DFT results

We ran PBE on cubic Li-Mn-Pd-Sn compound LiMnPdSn (F-43m) and found that its formation energy from the elements is -0.34 eV atom⁻¹.

When Na2Te (Fm-3m) is calculated with PBEsol+D3(BJ), the volume is 29.8 Å³ per atom. Experimentally, it has a volume of 32.42 Å³/atom (diffraction).

We ran r2SCAN on orthorhombic PbSrSiS4 (Pnma) and found that its net spin moment is 0.00 μ_B/atom.

We ran HSE06 on tetragonal palladium technetium fluoride (PdTcF6) (P42nm) and found that its maximum local magnetic moment is 1.73 μB, its saturation magnetic polarisation Js is 0.10 T and its energy gain of the FM state over the most stable alternative spin configuration is -20 meV per magnetic atom.

When an ultrathin sheet of monoclinic sodium lithium niobium bromide (NaLiNb2Br12) (Pc) (layer count 1) is calculated with PBE+D3(BJ), the energy of cleavage is 0.27 J/m^2.

When orthorhombic platinum titanium oxide (PtTiO4) (Cmmm) is calculated with r2SCAN, the volume is 10.7 Å³ per atom.

When hexagonal La-Mg-Cu compound La3Mg4Cu2 (P-62m) is calculated with PBE, the net spin moment is 0.00 μ_B/atom.

We ran r2SCAN on Li3Pt2Sb2 (I-42d) (no spin) and found that its crystallographic density Dx is 9.08 g/cm^3, its cohesive energy per atom is 3.76 eV atom⁻¹ and its N(EF) is 0.41 per eV per atom.